T′-phase lanthanum copper oxide (biaxial ε_∥ = +1%, (110) plane) was studied in HSE06 (remark: without LO-TO splitting), where its highest Γ-point phonon frequency equals 497 cm⁻¹. In the lab, unstrained La2CuO4 (Cmce) shows a highest zone-centre phonon of 684 cm⁻¹ (10 K, infrared reflectance with Kramers-Kronig analysis). Mg₂Co₃MnS₈ (space group R3̄m) was studied in r2SCAN, where its Mn local moment equals 3.71 μ_B. Hydrogen at an interstitial site (Hᵢ) in ordered Ga₀.₅Al₀.₅P (space group R3m) was studied in DD-RSH-CAM, where its transition level ε(1+/1-) measured from the VBM equals 1.29 eV and its transition level ε(1+/1-) measured down from the CBM equals 1.09 eV. Within HSE06, Tl₂AgUSe₄ (space group P2/m) is found to have a computed E_g of 0.84 eV. Within r2SCAN, BaPt2ZnGa (space group I-4m2) is found to have a density of states at the Fermi level with spin-orbit coupling of 0.45 per eV per atom. Ba₂CdB₂O₆ (space group C2/m) (ε = +3% along [010], all other strain components zero) was studied in G0W0+BSE, where its real part of the complex refractive index at 589 nm with excitonic effects equals 1.869. calcium silicofluoride (CaSiF₆) (space group Fm3̄m) was studied in r2SCAN, where its formation energy from the elements equals -3.77 eV per atom. Experiment gives CaSiF6 (tetragonal) a formation enthalpy of -2824 kJ/mol, or -3.659 eV/atom (298.15 K). Within MACE-MPA-0 (machine-learned potential), InGa₃P₃Sb (space group Pm) is found to have a polycrystalline shear modulus in the Voigt-Reuss-Hill approximation of 30.61 GPa, a VRH Young's modulus of 78.85 GPa, a Poisson's ratio (Voigt–Reuss–Hill average) of 0.288, a theoretical Vickers hardness (H_v, empirical model) of 4.622 GPa, a longitudinal sound speed in the polycrystalline material of 4.748 km s⁻¹ and a transverse elastic wave velocity in the polycrystal of 2.591 km s⁻¹.